Computed values

FLaS [P63/mmc] was studied in an estimate of Ce³⁺'s light (PBEsol ΔSCF and a learned potential's force constants), where its predicted Stokes shift ΔS of the Ce³⁺ activator equals 0.22 eV and its predicted full width at half maximum of each of the two Ce³⁺ emission sub-bands at 300 K equals 186 meV. Within an estimate of Ce³⁺'s light (PBEsol ΔSCF and a learned potential's force constants), Al2CaO4 [P4122] is found to have a predicted Stokes shift ΔS of the Ce³⁺ activator of 0.24 eV and a predicted full width at half maximum of each of the two Ce³⁺ emission sub-bands at 300 K of 211 meV.